Simulation summary

VMoSiC3 (space group No. 156) | PET-OMat-S (machine-learned potential) | shear modulus (Hill average) 56.42 GPa | Young's modulus (Hill average) 154.8 GPa | elastic constant C11 291.9 GPa | elastic constant C12 131.7 GPa | elastic constant C13 155.8 GPa | elastic constant C33 352.8 GPa
B20 CoSi (space group P213) | DFT (PBEsol) | shear modulus (Hill average) 127.8 GPa | Young's modulus (Hill average) 325.9 GPa | elastic constant C11 405.5 GPa | elastic constant C12 159.0 GPa | elastic constant C44 131.0 GPa | Poisson's ratio (Hill average) 0.275 [measured: C11 345.3 GPa (single crystal, 300 K), C12 133.2 GPa (single crystal, 6.5 K, sound velocities), C44 115.9 GPa (single crystal, 300 K)]
Li2BeSnSe4 (space group I-4) | PET-OMAD-S (machine-learned potential) | shear modulus (Hill average) 16.24 GPa | Young's modulus (Hill average) 42.57 GPa | elastic constant C11 52.64 GPa | elastic constant C12 24.71 GPa | elastic constant C13 32.81 GPa | elastic constant C33 51.56 GPa
GaAl2N3 (space group Imm2) | DFT (PBEsol) | shear modulus (Hill average) 114.8 GPa | Young's modulus (Hill average) 288.4 GPa | Poisson's ratio (Hill average) 0.257 | Vickers hardness (empirical estimate) 17.33 GPa | longitudinal speed of sound in a polycrystal 9.072 km/s